tetragonal VS₂ (vanadium(IV) sulfide) in I4/m, #87
functional: DFT (r2SCAN)
E_f: -0.97 eV atom⁻¹

orthorhombic Cs₂HgCl₄ (caesium tetrachloromercurate) in Pnma, #62
functional: vdW-DF2
volume per atom: 38.1 Å³/atom
expt.: volume 35.14 Å³/atom (diffraction)

monoclinic PdSbSe₃ in P2₁/m, #11
functional: r2SCAN+rVV10
optical reflectivity R at 450 nm: 49 %
optical reflectivity R at 550 nm: 54 %
optical reflectivity R at 633 nm: 53 %
optical reflectivity R at 650 nm: 52 %

rhombohedral La₃Pd₇Au₂ in R-3m, #166
functional: DFT (r2SCAN)
bare intraband plasma frequency ħω_p: 2.65 eV
minimum unscreened ħω_p over polarizations: 2.17 eV
first (lowest) plasmon energy: 8.84 eV
absorptance averaged over the solar spectrum in the opaque limit: 42 %
T_vis of a 10 nm film: 23 %
width of the photon-energy range with hyperbolic dispersion: 0.00 eV

orthorhombic ScRh₄Si₂ in Pnma, #62
functional: DFT (r2SCAN)
principal component of the electric field gradient at the scandium site: 1.98 ×10²¹ V/m²
EFG asymmetry parameter η at the Sc site: 0.58
magnitude of e²qQ/h at the Sc site: 10.5 MHz
highest NQR transition frequency for Sc: 2.17 MHz

Pt2Co3Ni2Al7 in P2/m
functional: vdW-DF2
remark: doubtful
volume per atom: 13.4 Å³/atom

triclinic KNaCuSi₄O₁₀ (01-1) surface in P-1, #2, outermost layer half a layer of O, subsurface Si, O, half a layer of O and O, from the bulk band edges
functional: hybrid DFT (HSE06)
surface ionisation energy: 7.20 eV

monoclinic Nb₂V₃W₆ in C2/m, #12
functional: DFT (r2SCAN)
volume per atom: 15.6 Å³/atom

monoclinic BaOsO₄I in C2/m, #12
functional: r2SCAN+rVV10
energy above the convex hull: 87 meV/atom
cohesive energy: 5.00 eV atom⁻¹
mass density: 5.45 g/cm^3
DFT+SOC formation energy: -1.616 eV atom⁻¹

tetragonal Ba₅Ag₂Zn in I4/mcm, #140
functional: DFT (r2SCAN)
shear modulus G: 6.2 GPa
Young's modulus: 16.7 GPa
Poisson ratio: 0.34
mass density: 4.83 g/cm^3
B: 17.2 GPa
A^U: 0.10

monoclinic TeSe₃O₁₂ in P2, #3
functional: DFT-PBEsol
calculated electronic band gap: 1.02 eV

rhombohedral Sc₂SiTe in R-3m, #166, (10-10) biaxial strain, ε = +2%
functional: DFT (r2SCAN)
density of states within about 0.2 eV of the Fermi energy: 0.158 states/eV per atom
mean magnitude of the group velocity on the Fermi surface: 5.409 10⁵ m/s
ΔE vs. the undeformed cell: 7.507 meV/atom
average of the two in-plane principal stresses (tension taken as positive): 2.566 GPa

tetragonal VCr₃Al₂ in P4mm, #99
functional: DFT (r2SCAN)
average spin moment ms per V site including the moments it induces: 1.6 μB

triclinic Na₁₄Ho₁₃F₅₃ in P1, #1
functional: r2SCAN0
remark: 4f levels left out
calculated electronic band gap: 10.05 eV

triclinic Rb₃TiF₆ in P-1, #2
functional: r2SCAN+U
electron occupation of the 4p subshell per rubidium atom: 6.0
Rb 4p-band center vs. VBM (occupied states): -11.54 eV
electron occupation of the 3d subshell per titanium atom: 2.0
Ti 3d-band center vs. VBM (occupied states): -3.66 eV
electron occupation of the 2p subshell per fluorine atom: 5.7
F 2p-band center vs. VBM (occupied states): -5.53 eV

orthorhombic Y₂TeS₂ in Immm, #71
functional: hybrid DFT (HSE06)
calculated electronic band gap: 2.57 eV

orthorhombic Ca₅Sn₂As₆ in Pbam, #55, Co substituting for Sn, at the chemical potential limit most favorable to the defect
functional: r2SCAN+rVV10 with HSE06 band edges
defect formation energy with EF halfway between the VBM and CBM: 0.67 eV

tetragonal Rb₂CrCl₂Br₂ in I4/mmm, #139, spins antiparallel between neighbouring (101) planes
functional: DFT (r2SCAN)
density of states within about 0.4 eV of the Fermi energy: 0.239 states/eV per atom
maximum local spin moment: 3.548 μB

monoclinic TaOBrCl₂ in C2/m, #12
functional: r2SCAN+rVV10
electron density-of-states effective mass: 3.1 m_0
effective DOS Nc (T = 300 K): 1.3e+20 cm^-3
gap to the next-higher conduction band: 0.03 eV
hole effective mass mh*: 5.8 m_0
density-of-states mass md* for holes: 9.4 m_0
valence-band effective DOS at 300 K: 7.2e+20 cm^-3

trigonal CsGeSbBr₆ in P312, #149
functional: DFT-PBEsol
remark: without LO-TO splitting
top zone-centre optical mode: 192 cm-1

monoclinic Sn₄SeS₃ in Pm, #6
functional: r2SCAN+rVV10 and r2SCAN
average ħω_LO: 29 meV

hexagonal SrZrCu₄Al₂ in P-6m2, #187
functional: DFT (r2SCAN)
Sr 4d PDOS at EF (states/eV/Sr atom): 0.49
Zr 4d PDOS at EF (states/eV/Zr atom): 0.82
Cu 3d PDOS at EF (states/eV/Cu atom): 0.076
Al 3p PDOS at EF (states/eV/Al atom): 0.35

F-43m AlAs (110) on F-43m AlP (110)
functional: r2SCAN+rVV10
valence band offset Ev(AlAs) − Ev(AlP): 0.64 eV

K3NaOs2O9 in P63/mmc
functional: DFT (r2SCAN)
mass density: 4.99 g/cm^3